Simulation summary

[r2SCAN+rVV10] rhombohedral As3La8NTe4 (R-3m): unscreened plasma energy of free electrons = 2.64 eV, least unscreened plasma energy over polarisations = 2.07 eV, lowest plasmon = 10.56 eV, sunlight absorbed by an opaque piece = 67 %, daylight through a 10 nm film = 59 %, width of hyperbolic range = 0.00 eV
[GW (G0W0@r2SCAN)] monoclinic BiS2 (C2/m): calculated least direct gap = 1.96 eV, quasiparticle weight at valence top = 0.75, quasiparticle weight at conduction bottom = 0.79, calculated band gap with spin-orbit coupling = 1.26 eV, calculated least direct gap with spin-orbit coupling = 1.33 eV [measured: band gap 1.1 eV (monoclinic high-pressure phase, powder, UV-Vis-NIR spectroscopy)]
[r²SCAN] cubic In2O3, Zn_{In}-Zr_{In} (remark: the host may rearrange around Zn_In(+1)): binding energy (positive if they attract) (Zn_In(+1) + Zr_In(+1) → Zn_In–Zr_In(+2)) = -0.24 eV
[r²SCAN] cubic Ir2Se4Zn (Fd-3m), T/K = 600: frequency below which heat is carried in 100 nm grains (50%) = 56 cm-1, frequency below which heat is carried in 100 nm grains (90%) = 141 cm-1